Simulation summary

With DFT (r2SCAN), we obtain for CrPd5Zn2 (Pbam) a volume of 14.5 Å³ per atom.

With DFT (r2SCAN), we obtain for Pd4Au2Hg2Sb (Cmmm) a formation energy from the elements of -0.22 eV atom⁻¹.

Calculations on Hf2TiNi2Pd2As4 (Pm) with DFT (r2SCAN) yield a bulk modulus of 144 GPa.

Calculations on MnRhTe4 (P2/m) with r2SCAN+rVV10 yield a mean Bader charge on manganese atoms of 0.82 e, a mean Bader charge on rhodium atoms of -0.18 e and a mean Bader charge on tellurium atoms of -0.16 e.

Calculations on kyanite (Al2SiO5) (P-1) with DFT (r2SCAN) yield an electron density-of-states effective mass of 0.42 m_0, an effective DOS Nc (T = 300 K) of 6.8e+18 cm⁻³, an energy separation to the next conduction band of 1.72 eV, a hole effective mass of 2.7 m_0, a mh* (DOS) of 4.6 m_0 and a valence-band effective DOS at 300 K of 2.5e+20 cm⁻³.

Calculations on C18H10Cl2O2S2 (P-1) with r2SCAN+D3(BJ) yield a volume of 11.0 Å³ per atom. In experiments on it, the volume is 11.20 Å³/atom (130 K, diffraction).

Calculations on free holes in La2SnO5 (Pbam) with HSE06 + SOC yield a Seebeck coefficient at 600 K and a carrier concentration of 1e+18 cm⁻³ of 736 uV/K, a Seebeck coefficient at 600 K and a carrier concentration of 1e+19 cm⁻³ of 538 uV/K, a Seebeck coefficient at 600 K and a carrier concentration of 1e+20 cm⁻³ of 341 uV/K and a Seebeck coefficient at 600 K and a carrier concentration of 1e+21 cm⁻³ of 157 uV/K.

Calculations on free holes in Ba2MgH6 (P-3m1) with HSE06 + SOC yield a Seebeck coefficient at 600 K and a carrier concentration of 1e+18 cm⁻³ of 726 uV/K, a Seebeck coefficient at 600 K and a carrier concentration of 1e+19 cm⁻³ of 527 uV/K, a Seebeck coefficient at 600 K and a carrier concentration of 1e+20 cm⁻³ of 329 uV/K and a Seebeck coefficient at 600 K and a carrier concentration of 1e+21 cm⁻³ of 135 uV/K.

With r2SCAN+rVV10 with HSE06 band edges, we obtain for a H_i center in kawazulite (Bi2Te2Se) (in the growth that favours it most) a ΔEf(q = +1) with the Fermi energy at the VBM of 1.09 eV, a ΔEf(q = 0) with the Fermi energy at the VBM of 1.80 eV and a ΔEf(q = -1) with the Fermi energy at the VBM of 2.81 eV.

With DFT (r2SCAN), we obtain for the (131) surface plane of HgCd5O6 (C2/m) (outermost layer HgCd5O6, subsurface HgCd5O6) a Δz of surface O (positive away from the slab center) of 0.03 angstrom, a Δz of surface Cd (positive away from the slab center) of -0.01 angstrom and a Δz of surface Hg (positive away from the slab center) of 0.17 angstrom.

Calculations on ScNb2Co9 (R-3m) with DFT (r2SCAN) yield an average Bader volume of Sc of 10.6 Å3, an average Bader volume of Nb of 14.5 Å3 and an average Bader volume of Co of 12.8 Å3.

Calculations on the (201) surface plane of YCo3Ni2 (Cmmm) with DFT (r2SCAN) yield a surface energy σ of 1.97 J/m^2.

Calculations on Cs3Al2P3 (P21/m) with r2SCAN+rVV10 yield an EFG tensor eigenvalue Vzz for Al of -2.09 ×10²¹ V/m², an EFG asymmetry parameter η at the Al site of 0.75, an Al quadrupolar coupling magnitude of 7.42 MHz and a highest Al NQR frequency of 2.05 MHz.

Calculations on an α2-Ti3Al(0001)/rhombohedral InF3(01-12) stack with r2SCAN+rVV10 with HSE06 band edges (remark: this method failed a lab check: a barrier's change between two metals on one substrate) yield a ΦBn of -0.03 eV and a ΦBp of 6.46 eV.

With r2SCAN+rVV10 with HSE06 band edges, we obtain for a fluorite CaF2(111)/orthorhombic RuSb2(010) stack a valence-band edge of CaF2 above that of RuSb2 of -4.41 eV and a conduction-band edge of CaF2 above that of RuSb2 of 4.56 eV.

Calculations on a hcp Tl(0001)/cubic CdTe(111)B stack with r2SCAN+rVV10 with HSE06 band edges (remark: this method failed a lab check: a barrier's change between two metals on one substrate) yield a ΦBn of 0.398 eV and a ΦBp of 0.894 eV.